Calculated properties

In experiments on unstrained Cu (Fm-3m), the volume is 11.50 Å³/atom (diffraction). Calculations on copper (Cu) (+3% [111] uniaxial strain) with GGA-PBE yield a V/N of 12.0 Å³ per atom.